Simulation summary

Within r²SCAN+rVV10 shifted to the HSE06 gap, C$_{2}$H$_{6}$BF$_{4}$N$_{5}$ (P$\bar{1}$, #2) is found to have a principal refractive index at 589 nm (axis inclined 50° to c) of 1.40, a n (λ = 589 nm, E at 29° to b) of 1.63 and a principal refractive index at 589 nm (axis inclined 42° to c) of 1.68.
Within PET-OMat-S (machine-learned potential), Cd$_{2}$ZnC$_{10}$N$_{4}$O$_{8}$H$_{14}$Cl$_{4}$ (P$\bar{1}$, #2) (remark: without LO-TO splitting) is found to have an ω$_{max}$(Γ) of 3412 cm^-1.
A substitutional As impurity at the Y site (As$_{Y}$) in amorphous Y$_{2}$O$_{3}$ (mean over sites, Fermi level at the valence band's top, against black As and hcp Y) was studied in r2SCAN meta-GGA (remark: the same calculation in HSE06 failed its lab check; a learned potential made the glass), where its defect formation energy (q = +2) equals 3.47 eV, its defect formation energy (q = +1) equals 5.45 eV, its defect formation energy (q = 0) equals 6.13 eV and its defect formation energy (q = -1) equals 9.26 eV.
Within r²SCAN+rVV10, a (11$\bar{2}$0) slab of ordered Hg$_{0.5}$Cd$_{0.5}$Te (R3m, #160) (HgCdTe$_{2}$-terminated, with HgCdTe$_{2}$ beneath) is found to have a mean tensile surface stress (τ$_{11}$ + τ$_{22}$)/2 of 0.4 N/m.
CaGa$_{5}$Rh$_{2}$ (Immm, #71) was studied in r2SCAN meta-GGA, where its Bader volume averaged over Ca sites equals 14.4 Å³, its Bader volume averaged over Rh sites equals 21.5 Å³ and its Bader volume averaged over Ga sites equals 16.8 Å³.
polar orthorhombic HfO$_{2}$ (Pca2$_{1}$, #29) was studied in r2SCAN meta-GGA, where its shear elastic modulus equals 119 GPa and its modulus of elasticity equals 302 GPa. Experiment gives HfO2 (P21/c) a shear modulus of 109.2 GPa (powder, sonic resonance at room temperature). Experiment gives HfO2 (phase not stated) a Young's modulus of 220 GPa.
Within WC, SSc$_{3}$Se$_{2}$ (Cmcm, #63) (remark: doubtful: it includes the strain energy of another functional's geometry) is found to have a mixing energy relative to ScS and ScSe in the P63/mmc structure of 9.377 meV/atom.
Within HSE06 hybrid DFT, AgAsS$_{2}$ (R$\bar{3}$, #148) is found to have a theoretical E$_{g}$ of 2.34 eV. When AgAsS2 (phase not stated) is measured, the band gap is 2.11 eV (295 K, indirect, polarization parallel to crystal axis, indirect absorption edge).
Within PET-OMat-S (machine-learned potential), CaP$_{2}$Zn$_{2}$ (P$\bar{3}$m1, #164) (+3% biaxial strain in the (0001) plane) is found to have a mean κ$_{lat}$ (T = 300 K) of 3.784 W/m-K, a κ$_{ph}$(300 K) perpendicular to the c axis of 4.057 W/m-K, a lattice thermal conductivity κ$_{L}$ along c at room temperature of 3.238 W/m-K and a mean phonon thermal conductivity κ$_{ph}$ at room temperature, excluding phonon-isotope scattering of 3.866 W/m-K. As measured, unstrained CaP2Zn2 (P-3m1) has a thermal conductivity of 3.3 W/(m K) (295 K, experimental lattice thermal conductivity).
Within HSE06 hybrid DFT, TiZr5C6 (C2/m) is found to have a theoretical E$_{g}$ of 0.00 eV.
Mn3RhPt4 (Cmmm) was studied in r2SCAN meta-GGA, where its DOS at the Fermi level (SOC included) equals 0.59 per eV per atom and its cohesive energy with SOC equals 5.01 eV per atom.
The O vacancy (V$_{O}$) in O$_{9}$P$_{2}$Sr$_{2}$Ti (Cc, #9) (site 4a at 0.0 0.21 0.0) was studied in DD-RSH-CAM (remark: further charges may be stable), where its (2+/+) defect level above the top of the valence band equals 4.15 eV and its (2+/+) defect level below the bottom of the conduction band equals 2.40 eV.
AgInS2 (Amm2) was studied in PET-OMAD-S (machine-learned potential), where its volume per atom equals 24.1 Å³/atom. Experiment gives AgInS2 (R-3m) a volume of 19.76 Å³/atom (diffraction).
Within r2SCAN meta-GGA, InNi$_{4}$Zn$_{8}$ (I4/mmm, #139) is found to have a Drude plasma energy ħΩ_p of 6.31 eV, an rms Fermi velocity ⟨v_F²⟩^(1/2) of 7.24 ×10⁵ m/s, a ρλ of 9.27 ×10⁻¹⁶ Ω m², a ħω_p,min of 4.68 eV, an ω$_{p}$,max of 6.99 eV and a resistivity × MFP along the best axis of 7.60 ×10⁻¹⁶ Ω m².
Bi$_{3}$ClS$_{4}$ (R3m, #160) was studied in an optimally tuned hybrid with spin-orbit coupling, where its theoretical E$_{g}$ equals 1.09 eV.
Within r2SCAN meta-GGA, Ac$_{3}$AlMgS$_{7}$ (P6$_{3}$, #173) is found to have a theoretical direct band gap of 3.21 eV and a theoretical electronic band gap E$_{g}$ with SOC included of 2.92 eV.
Within r2SCAN meta-GGA, Nb12Au3Al (Pmmm) is found to have a ρ × λ (worst axis) of 21.8 ×10⁻¹⁶ Ω m².
9R Li (R-3m) was studied in HSE06 hybrid DFT, where its theoretical E$_{g}$ equals 0.00 eV. When Li (R-3m) is measured, the band gap is 0 eV (a metal, no gap).
AuO$_{6}$P$_{2}$ (C2/c, #15) was studied in r2SCAN meta-GGA, where its magnitude of the Au spin magnetic moment with spin-orbit coupling equals 0.55 μB.
The Ti vacancy (V$_{Ti}$) in karrooite (MgO$_{5}$Ti$_{2}$) was studied in r²SCAN with HSE06 band edges (remark: further charges may be stable), where its (-/2-) defect level above the top of the valence band equals 2.21 eV, its (-/2-) defect level below the bottom of the conduction band equals 2.27 eV, its (2-/3-) defect level above the top of the valence band equals 2.46 eV, its (2-/3-) defect level below the bottom of the conduction band equals 2.02 eV, its (3-/4-) defect level above the top of the valence band equals 2.64 eV and its (3-/4-) defect level below the bottom of the conduction band equals 1.84 eV.
Ca$_{3}$Fe$_{2}$O$_{8}$Ti (P2$_{1}$, #4) was studied in r²SCAN+U, where its energy above the convex hull equals 9 meV/atom and its density equals 4.02 g/cc.
A substitutional Li impurity at the Cd site (Li$_{Cd}$) in ordered CdTe$_{0.2}$S$_{0.8}$ (I$\bar{4}$m2, #119) (site 4e at 0 0 0.41, in the growth that favours it most) was studied in r²SCAN+rVV10 with HSE06 band edges, where its formation energy at the VBM for charge state +1 equals 1.72 eV, its formation energy at the VBM for charge state 0 equals 0.96 eV and its formation energy at the VBM for charge state -1 equals 1.04 eV.
Ir$_{2}$RhV (P4/mmm, #123) (-2% biaxial strain in the (110) plane) was studied in r2SCAN meta-GGA, where its volume per atom equals 13.3 Å³/atom.
A (011) slab of AlVZr (Imma, #74) (V$_{2}$Al-terminated, with Zr beneath) was studied in r2SCAN meta-GGA, where its workfunction equals 4.14 eV.